First-principles data

With r2SCAN+D3(BJ), we obtain for TiPt<sub>2</sub>S<sub>2</sub>Se<sub>4</sub> [Cm] (shear strain of +1.5% between the [100] and [010] directions) a calculated E<sub>g</sub> (direct) of 0.675 eV.
With r2SCAN+SOC, we obtain for a Ga<sub>3</sub>B<sub>2</sub>P<sub>3</sub>Sb<sub>2</sub>(11-20) slab [R3m] (3.8 Å slab) a calculated E<sub>g</sub> (direct) of 1.469 eV.
Calculations on RbCdCl<sub>2</sub>Br [P4/mmm] with HSE06 yield a calculated E<sub>g</sub> (direct) of 3.239 eV, a Voigt–Reuss–Hill shear modulus of 13.59 GPa, a VRH Young's modulus of 35.56 GPa, a stiffness matrix element C11 of 57.18 GPa, a stiffness matrix element C12 of 20.17 GPa and a stiffness matrix element C13 of 17.71 GPa.
With TASK, we obtain for Ag4SiGeS6 [P1] a calculated E<sub>g</sub> (direct) of 1.886 eV.
With HSE06, we obtain for ordered Cs<sub>0.5</sub>Rb<sub>0.5</sub>LiS [P4mm] a calculated E<sub>g</sub> (direct) of 3.731 eV, a harmonic average of the effective mass of holes over crystal directions of 1.089 m_0, a Voigt–Reuss–Hill shear modulus of 13.77 GPa, a VRH Young's modulus of 33.83 GPa, a stiffness matrix element C11 of 47.64 GPa and a stiffness matrix element C12 of 12.05 GPa.
Calculations on C<sub>12</sub>H<sub>14</sub>Cl<sub>2</sub>N<sub>2</sub>O<sub>8</sub> [P-1] (P = 4.5 GPa) with HISS yield a calculated E<sub>g</sub> (direct) of 5.119 eV.
Calculations on PbSn<sub>2</sub>Be<sub>2</sub>Te<sub>5</sub> [I4mm] with GW (G0W0@HSE06) (remark: doubtful) yield a calculated E<sub>g</sub> (direct) of 0.402 eV.
With revTPSS, we obtain for MgBeSn<sub>2</sub>P<sub>2</sub>As<sub>2</sub> [P1] ((001) in-plane biaxial strain of +3%) a calculated E<sub>g</sub> (direct) of 0.791 eV.
With HSE06, we obtain for chalcopyrite CuBSe2 [I-42d] (-3% uniaxial strain along [001]) a calculated E<sub>g</sub> (direct) of 2.214 eV, a strain-induced change in total energy of 3.906 meV/atom and a uniaxial stress (tension positive) of -2.321 GPa.
Calculations on a sheet of CoTeI [C2/m] (1 ML) with HSEsol yield a calculated E<sub>g</sub> (direct) of 1.777 eV.
Calculations on an YGaSe<sub>2</sub>(11-20) slab [R-3m] (6.0 Å slab) with HSE06 yield a calculated E<sub>g</sub> (direct) of 1.319 eV.
Calculations on Ca<sub>3</sub>In<sub>2</sub>O<sub>6</sub> [I4/mmm] (P = 12 GPa) with HSE06 yield a calculated E<sub>g</sub> (direct) of 3.647 eV and a median optical transition energy of 9.527 eV.
Calculations on Sr<sub>2</sub>ScNbO<sub>6</sub> [C2/m] with HSE06 yield a calculated E<sub>g</sub> (direct) of 4.614 eV.
Calculations on HfTeH<sub>2</sub> [R3m] with rev-vdW-DF2 (remark: doubtful: the gap is so narrow that the bands may be crossed or inverted) yield a calculated E<sub>g</sub> (direct) of 0.602 eV.
In the lab, unstrained AgAlSe2 (chalcopyrite, I-42d) shows a band gap of 2.55 eV. With HSE06, we obtain for AgAlSe2 [P3m1] (-0.75% uniaxial strain along [1-100]) a calculated E<sub>g</sub> (direct) of 1.975 eV, a strain-induced change in total energy of 0.317 meV/atom and a uniaxial stress (tension positive) of -0.639 GPa.
Calculations on LiZnSeH [R-3m] with M06 yield a calculated E<sub>g</sub> (direct) of 4.316 eV.
Calculations on HfRuCl<sub>6</sub> [P-31m] with rev-vdW-DF2 yield a calculated E<sub>g</sub> (direct) of 1.562 eV.
When C8H22N2O20 (P-1) at ambient pressure is measured, the optical gap is 4.01 eV. With DSH, we obtain for C<sub>8</sub>H<sub>22</sub>N<sub>2</sub>O<sub>20</sub> [P-1] (P = 1.5 GPa) (remark: doubtful: the cell's symmetry or starting geometry may have kept it from a lower structure) a calculated E<sub>g</sub> (direct) of 7.500 eV.
With r2SCAN, we obtain for RbK2H2F [I4/mmm] a calculated E<sub>g</sub> (direct) of 4.280 eV.
With HISS, we obtain for C<sub>23</sub>H<sub>25</sub>NO<sub>4</sub> [P-1] (P = 2 GPa) a calculated E<sub>g</sub> (direct) of 2.865 eV.
Calculations on InNbO<sub>4</sub> [Pnc2] ((001) in-plane biaxial strain of -2.4%) with DD-r2SCANH yield a calculated E<sub>g</sub> (direct) of 5.867 eV.
With HSE06, we obtain for HgZn<sub>5</sub>Te<sub>6</sub> [C222] a calculated E<sub>g</sub> (direct) of 1.738 eV.
Calculations on CuBC<sub>4</sub>N<sub>4</sub> [P-43m] with HSE06 yield a calculated E<sub>g</sub> (direct) of 4.935 eV.
Calculations on MgZn<sub>2</sub>In<sub>2</sub>O<sub>6</sub> [R3m] with LDA yield a calculated E<sub>g</sub> (direct) of 1.000 eV.
Calculations on BaCa<sub>5</sub>O<sub>6</sub> [C2/m] (with the lattice vectors of BaSr<sub>5</sub>O<sub>6</sub>) with HSE06 yield a calculated E<sub>g</sub> (direct) of 4.625 eV and a harmonic average of the effective mass of holes over crystal directions of 1.090 m_0.
With r2SCAN, we obtain for Al<sub>7</sub>NP<sub>6</sub> [I-4m2] a calculated E<sub>g</sub> (direct) of 1.834 eV.
With PBEsol0, we obtain for Tl<sub>2</sub>Cu<sub>2</sub>HfSe<sub>4</sub> [C2/m] a calculated E<sub>g</sub> (direct) of 1.611 eV.
Calculations on Y2Hf2O7 [C2/m] with HSE06 yield a calculated E<sub>g</sub> (direct) of 6.150 eV.
Experiment gives unstrained CuGaS2 (chalcopyrite, I-42d) a band gap of 2.4 eV (direct). Calculations on CuGaS<sub>2</sub> [P-4m2] (with the lattice vectors of CuGaSe<sub>2</sub>) with HSE06 yield a calculated E<sub>g</sub> (direct) of 1.119 eV.
Calculations on MoSiGe [P3212] with HSE06 yield a calculated E<sub>g</sub> (direct) of 0.962 eV.
Calculations on InSiGe<sub>2</sub>C<sub>3</sub>N [Pm] (with the lattice vectors of GaSiGe<sub>2</sub>C<sub>3</sub>N) with HISS+SOC yield a calculated E<sub>g</sub> (direct) of 4.456 eV and a harmonic average of the effective mass of holes over crystal directions of 0.560 m_0.
Experimentally, Ba2BiNbO6 (double perovskite, R-3) has a smallest direct gap of 3.24 eV (film, UV-vis transmission and reflection). Calculations on Ba<sub>2</sub>BiNbO<sub>6</sub> [C2/m] (uniaxially strained by +0.8% along [001]) with GW (G0W0@r2SCAN) yield a calculated E<sub>g</sub> (direct) of 3.000 eV.